First-principles data

Q: What does DFT-r2SCAN give for tetragonal barium platinum gallium silicide BaPt2GaSi (space group No. 129)?
A: The DOS at E_F is 0.64 per eV per atom.

Task: estimate the r2SCAN with HSE06 band edges result for a cobalt-on-neodymium substitution in α-neodymium metaborate (remark: further charges may be stable).
Answer: number of unpaired non-4f electrons (q = 0) 4, number of unpaired non-4f electrons (q = -1) 3, number of unpaired non-4f electrons (q = -2) 2 and number of unpaired non-4f electrons (q = -4) 2

Task: estimate the r2SCAN+rVV10 shifted to the HSE06 gap result for orthorhombic GeBr3Cl (space group No. 31).
Answer: direct absorption onset at α = 1 μm⁻¹ 4.57 eV, calculated blueshift of the absorption onset from the bandgap 0.20 eV, direct absorption onset at α = 10 μm⁻¹ 4.72 eV, α_direct at λ = 589 nm 0.00 per μm and ideal solar cell efficiency for a 0.5 μm thick absorber with direct absorption only 0.0 %

Task: estimate the r2SCAN+rVV10 result for tetragonal intermetallic Ti4CoHg3 (space group No. 123).
Answer: DOS within ~0.2 eV of E_F 0.589 states/eV per atom, spin polarisation in the vicinity of the Fermi level 26.29 % and largest local magnetic moment (spin contribution) 1.583 Bohr magnetons

Task: estimate the PBEsol+U+SOC result for the (001) face of monoclinic intermetallic EuGa (space group No. 12) (slab thickness = 5.2 Å).
Answer: total magnetic moment per atom 3.6 μB per atom

Q: What does DFT-HSE06 give for tetragonal copper magnesium nickel oxide CuMgNi2O4 (space group No. 140)?
A: The E_form is -1.6 eV atom⁻¹.

Q: What does MACE-MPA-0 (machine-learned potential) give for cubic intermetallic HfPdAgAl (space group No. 215)?
A: The Γ-point frequency of the computational cell's topmost phonon branch is 239.2 1/cm and the relative energy vs. F-43m ordering is -3.484 meV per atom.

Q: What does DFT-r2SCAN give for the Na_Mg-V_O complex in cubic magnesium oxide MgO (space group No. 225)?
A: The trap level E_t − E_v (+/0) is 2.34 eV and the trap level E_t − E_v (0/-) is 3.75 eV.

Task: estimate the r2SCAN+rVV10 result for trigonal manganese scandium hafnium selenide MnSc2HfSe6 (space group No. 163).
Answer: calculated density 5.62 g/cm3, energy relative to competing phases 11 meV per atom and E_coh 5.11 eV atom⁻¹

Q: What does DFT-r2SCAN give for amorphous Hf28.7Ti4.7O66.7 (remark: a learned potential made the glass)?
A: The ε(0) is 21.928.

Task: estimate the r2SCAN+rVV10 result for Pmn21 WTe2(001) on Fm-3m TaN(100).
Answer: work of separation W_sep 1.14 J/m², shortest interatomic distance across the interface 2.82 Å and contact potential difference Φ(WTe2) − Φ(TaN) 1.51 eV

Q: What does HISS+SOC give for monoclinic SnTeS4 (space group No. 12)?
A: The calculated lowest direct bandgap is 1.542 eV.

Q: What does DFT (LDA) give for trigonal lanthanum yttrium oxide LaYO3 (space group No. 156)?
A: The mean atomic volume is 14 Å³/atom.

Task: estimate the r2SCAN+rVV10 result for a rhombohedral RbNdO2(10-14)/rhombohedral Al2O3(11-23) stack.
Answer: work of separation W_sep 1.92 J/m², shortest interatomic distance across the interface 1.75 Å and interfacial dipole -2.65 eV

Task: estimate the DFT-r2SCAN result for cubic intermetallic Pd2ZnAl (space group No. 225).
Answer: unscreened Drude plasma energy 8.35 eV, lowest plasmon energy 15.58 eV, plasmonic FOM (−Re ε/Im ε) at 633 nm 2.8, solar absorptance α_s (opaque) 23 %, visible light transmittance of a 10 nm film 61 % and mean imaginary dielectric constant ε₂ due to interband transitions at wavelengths of 800 to 2500 nm 2.4

Task: estimate the DFT-r2SCAN result for orthorhombic FrTaB2O6 (space group No. 31).
Answer: E_form -2.8 eV atom⁻¹

Q: What does r2SCAN with HSE06 band edges give for an O_i center in delafossite CuAlO2 (space group No. 166)?
A: The zero-phonon transition energy for hole capture by the q = -1 defect is 2.08 eV, the Franck–Condon shift for hole capture at charge -1 is 0.43 eV, the average phonon energy for hole capture in charge state -1 is 45 meV, the Huang–Rhys factor S (lower bound, hole capture, q = -1) is 9.6 and the luminescence peak if a centre of charge -1 captures a hole radiatively is 1.65 eV.

Task: estimate the DFT-r2SCAN result for rhombohedral calcium nickel gallium silicide CaNiGaSi (space group No. 160).
Answer: plasma frequency 4.95 eV, v_F,rms 6.70 ×10⁵ m/s, figure of merit ρ_0λ 14.5 ×10⁻¹⁶ Ω m², lowest plasma frequency ω_p 4.34 eV, maximum plasma frequency 5.23 eV and ρλ product along the best axis 14.0 ×10⁻¹⁶ Ω m²

Task: estimate the r2SCAN+rVV10 result for an orthorhombic NiGe(001)/orthorhombic AlGaN2(100) [wurtzite (11-20)] stack (remark: this method failed a lab check: work of separation).
Answer: work of separation W_sep 2.03 J/m²

Q: What does DFT-r2SCAN give for V2O5 (space group Pbam)?
A: The C11 is 31.4 GPa, the C12 is 37.0 GPa, the C13 is 2.8 GPa, the C22 is 111 GPa, the C23 is 8.6 GPa and the C33 is 174 GPa.

Q: What does r2SCAN with spin–orbit coupling give for monoclinic ordered GeSe1.5S0.5 (space group No. 8)?
A: The valence-band spin splitting Δ_v is 17 meV and the conduction-electron spin splitting is 0.00 meV.

Task: estimate the r2SCAN+U result for NiRhTaO6 (space group P42nm) (at 600 K).
Answer: a-axis phonon thermal conductivity κ_ph 3.0 W m-1 K-1, lattice thermal conductivity κ_l in the b direction 3.0 W m-1 K-1 and κ_ph ∥ c 3.4 W m-1 K-1

Task: estimate the DFT-HSE06 result for the (010) face of monoclinic Ga7BN8 (space group No. 8) (terminated by N over Ga4N2, from the bulk band edges).
Answer: CBM depth below vacuum 2.7 eV

Task: estimate the DFT-r2SCAN result for monoclinic zinc titanium niobium oxide ZnTiNb2O8 (space group No. 3).
Answer: total magnetic moment per atom 0.0 μB per atom

Task: estimate the DFT-r2SCAN result for cubic nickel sulfide NiS (space group No. 225).
Answer: mean atomic volume 14 Å³/atom
When NiS (R3m) is measured, the volume is 14.02 Å³/atom (diffraction).

Task: estimate the DFT-r2SCAN result for monoclinic nickel nitride Ni9N (space group No. 12).
Answer: calculated density 8.82 g/cm3, energy relative to competing phases 56 meV per atom, E_coh 4.61 eV atom⁻¹ and DOS at E_F 0.92 per eV per atom

Q: What does DFT-r2SCAN give for tetragonal intermetallic CrFeNi2 (space group No. 119)?
A: The ε_2^inter(0.5 eV) is 45, the ε_2^inter(0.75 eV) is 32, the ε_2^inter(1 eV) is 33, the ε_2^inter(1.25 eV) is 40, the ε_2^inter(1.5 eV) is 46 and the ε_2^inter(2 eV) is 36.

Q: What does r2SCAN+U+rVV10 give for cubic thallium manganese chloride Tl2MnCl6 (space group No. 225)?
A: The θ_CW is -26 K.

Task: estimate the DFT-r2SCAN result for monoclinic ordered PbZr0.5Ti0.5O3 (space group No. 8).
Answer: energy above hull (E_hull) 29 meV per atom, E_coh 5.92 eV atom⁻¹, calculated density 7.81 g/cm3 and spin-orbit-corrected formation energy per atom -2.552 eV atom⁻¹

Task: estimate the r2SCAN with spin–orbit coupling result for holes in layered perovskite K2MgF4 (remark: The holes are so heavy that they may hop rather than move in bands, which the calculation assumes).
Answer: peak thermoelectric power factor per relaxation time at room temperature 8.0 ×10¹⁰ W/(m K² s), peak thermoelectric power factor per relaxation time at 600 K 12 ×10¹⁰ W/(m K² s) and peak thermoelectric power factor per relaxation time at 900 K 15 ×10¹⁰ W/(m K² s)

Task: estimate the DFT-r2SCAN result for rhombohedral BaSi(BO3)2 (space group No. 148).
Answer: electric field gradient V_zz at Ba -9.61 ×10²¹ V/m², η_Q(Ba) 0.00, modulus of the barium nuclear quadrupole coupling e²Qq/h 54.8 MHz, Ba NQR frequency ν_NQR (highest line) 27.4 MHz, electric field gradient V_zz at Si 0.52 ×10²¹ V/m² and η_Q(Si) 0.00

Task: estimate the DFT-r2SCAN result for hexagonal calcium rhodium arsenide CaRhAs (space group No. 189).
Answer: CIELAB lightness 70, CIELAB a* (+ red, − green) 4, CIELAB b* 5 and C*_ab 6